Simulation summary

RbIn2TiBr6 [P-1] by r2SCAN+U+rVV10 → electron effective mass for density of states calculations 2.7 m0, effective conduction band density of states (300 K) 1.1e+20 per cm³, energy offset of the next same-spin conduction band 0.01 eV, energy of the opposite-spin conduction band minimum above the CBM 0.63 eV, hole mass 1.8 m0, density-of-states mass m_d* for holes 1.3 m0
Y3ScO6 [R-3], N on O's site, site 18f at 0.03 0.21 0.4 by r2SCAN with HSE06 band edges → zero-phonon line for electron capture in charge state 0 3.85 eV, Franck–Condon relaxation energy on electron trapping by the 0 charge state 1.09 eV, mean phonon energy ħω for electron capture at q = 0 54 meV, S (Huang–Rhys, lower bound) for e⁻ capture at q = 0 20.2, peak photon energy emitted if electron capture by the 0 charge state is radiative 2.76 eV
Rb2KUBr8 [P2/m] by r2SCAN+U → closest U–Br contact distance 2.70 Å, closest K–Br contact distance 3.11 Å, closest Rb–Br contact distance 3.23 Å
Al4MnSr [Pmma] by r²SCAN → mean Bader effective charge Q_B of Sr 1.26 e, mean Bader effective charge Q_B of Mn -2.70 e, mean Bader effective charge Q_B of Al 0.36 e
MoO5P [P4/n] by HSE06 → max abs(m) in Mo atomic spheres 0.42 μ_B
alphaII-O5PV by r2SCAN+rVV10 → constant-volume specific heat (Cv, 298 K) 0.688 J/g·K
FrCs4HBr4 [I4/m], +3% uniaxial strain along [100], other dimensions held by r²SCAN → lowest optical phonon frequency at Γ (imaginary shown as negative) 12.24 cm⁻¹
I4/mmm VNi3(101) on P63mc ZnS(10-10) [4H polytype] by r2SCAN+rVV10 → minimum interfacial distance 2.16 Å, interface dipole potential 0.27 eV
Au3Ge2Sn2 [C2/m], (110) slab, film thickness 11.3 Å by AM05 → density of states within about 0.2 eV of the Fermi energy 0.360 states/eV per atom
rhombohedral MoS2(0001) on PbTe(100) by r2SCAN+rVV10 → ideal work of separation (W_sep) 0.36 J/m², minimum interfacial distance 3.53 Å, interface dipole potential 0.21 eV
AtCs2HO [P2_1/m] by r2SCAN+rVV10 → energy above hull (E_hull) 23 meV/atom, calculated density 4.71 g cm⁻³, energy of formation including the spin-orbit interaction -1.460 eV per atom
GdH2NO5 [P2_1] by B3LYP → atomic volume 10.7 Å³/atom; vs measured: volume = 10.11 Å³/atom (296 K, diffraction)